monoclinic Fe2ScZr6 (space group C2/m) by r2SCAN -> calculated bandgap 0.0 eV
rhombohedral BaCr3F12Rb2 (space group R-3m) by r2SCAN+U -> calculated bandgap 0.0 eV
Gd5Te7 (space group C2/m) by HSE06 -> calculated bandgap 0.0 eV
cubic O8SnTe3 (space group Ia-3) by HSE06 -> calculated bandgap 4.7 eV
monoclinic Cd4HgSe5TeZn (space group Cm) by PBEsol (remark: doubtful: the gap is so narrow that the bands may be crossed or inverted) -> calculated bandgap 0.0 eV
tetragonal CuNi3 (space group I4/mmm) by r2SCAN -> calculated bandgap 0.0 eV
monoclinic B2H10N2 (space group Pc) by r2SCAN -> calculated bandgap 6.6 eV
monoclinic Cl5FeLa4 (space group C2/m) by HSE06 -> calculated bandgap 0.0 eV
tetragonal Ga3Y5 (space group P4/ncc) by r2SCAN -> calculated bandgap 0.0 eV
monoclinic C4HBr2NO2 (space group P21/c) by HSE06 -> calculated bandgap 3.0 eV
orthorhombic CaO2 (space group Immm), (100) biaxial strain, ε = -1.5% by SCAN -> calculated bandgap 2.5 eV
monoclinic CHgN2 (space group P21/c), uniaxial strain ∥ [001]: +2.4% by DD-RSH-CAM -> calculated bandgap 4.1 eV
cubic LiMgP (space group F-43m), at the lattice parameters of LiMgAs by GLLB-SC -> calculated bandgap 3.1 eV [measured: unstrained LiMgP (cubic MgAgAs type (C1b, half-Heusler), F-43m): band gap 2.3 eV (powder, 300 K, UV-Vis diffuse reflectance)]
orthorhombic Ge2NdPd (space group Cmcm) by r2SCAN (remark: 4f levels left out) -> calculated bandgap 0.0 eV
orthorhombic BiGaSbSr2 (space group Pmmn) by HSE06 -> calculated bandgap 0.0 eV
C12H18MoN4O4 (space group Cc) by HSE06 -> calculated bandgap 4.6 eV